{"formula": "NbVReMoB4", "sg": "Amm2", "case": "+0.5% biaxial strain in the (100) plane", "xc": "rMS-RPBEl", "density of states within about 0.4 eV of the Fermi level [states/eV per atom]": 0.428}
{"formula": "delafossite CoPdO2", "sg": "R-3m", "xc": "revPBE+D3", "bulk modulus [GPa]": 213, "experiment": "bulk modulus 224 GPa (3-layer polytype, powder, high-pressure XRD to 10 GPa)"}
{"formula": "Rb2CaMgSb2", "sg": "P-4m2", "case": "uniaxial [001] strain of +0.5%", "xc": "PET-MAD-S 1.6 (machine-learned potential)", "volume [Å³/atom]": 37.2}
{"formula": "WNi3", "sg": "P6_3/mmc", "case": "under biaxial strain of +1.2% in the (11-20) plane", "xc": "DFT-r2SCAN", "reflectance at 589 nm [%]": 65.09, "refractive index at 589 nm": 5.079, "extinction coefficient at 589 nm": 4.609, "refractive index at 193 nm": 1.133, "extinction coefficient at 193 nm": 2.241}
{"formula": "ordered Mo0.5W0.5Se1.75S0.25", "sg": "Cm", "xc": "PET-OMAD-S+D3(BJ) (machine-learned potential)", "volume [Å³/atom]": 18.5}
{"formula": "B-terminated aluminium diboride-type MgB2(10−14)/Tl(0001) interface", "xc": "r2SCAN+rVV10", "work of separation [J/m²]": 1.14, "work of adhesion (at most twice the metal's surface energy) [J/m²]": 0.94, "contact angle [degrees]": 0, "spacing [Å]": 1.18}
{"formula": "KFe2Se3", "sg": "Cmcm", "xc": "r2SCAN shifted to the HSE06 gap", "refractive index at long wavelengths": 2.56, "electronic permittivity": 6.53, "refractive index at 589 nm": 3.13, "birefringence at long wavelengths": 0.343, "birefringence at 589 nm": 0.618, "onset of direct absorption at 1 per μm [eV]": 2.19}
{"formula": "TlYGeTe3", "sg": "P2_1/m", "xc": "r2SCAN+rVV10", "energy above hull [meV/atom]": 44, "cohesive energy [eV/atom]": 3.85, "density [g/cm³]": 6.14, "formation energy with spin-orbit coupling [eV/atom]": -0.780}
{"formula": "Cd2ZnSe2S", "sg": "Cmc21", "case": "Li on Zn's site", "xc": "DFT-HSE06", "transition level above valence band (0/-1) [eV]": 0.09, "transition level below conduction band (0/-1) [eV]": 1.93}
{"formula": "AgZn", "sg": "Cmcm", "xc": "DFT-r2SCAN", "reflectance (450 nm) [%]": 61, "reflectance (550 nm) [%]": 70, "reflectance (633 nm) [%]": 75, "reflectance (650 nm) [%]": 76}
{"formula": "Zn2Sn2Sb3As", "sg": "C2", "xc": "DFT-HSE06", "calculated band gap [eV]": 0.47}
{"formula": "SrYCuSi3", "sg": "Fmmm", "xc": "DFT-r2SCAN", "elastic constant (C11) [GPa]": 198, "elastic constant (C12) [GPa]": 37.4, "elastic constant (C13) [GPa]": 49.0, "elastic constant (C22) [GPa]": 125, "elastic constant (C23) [GPa]": 39.5, "elastic constant (C33) [GPa]": 197}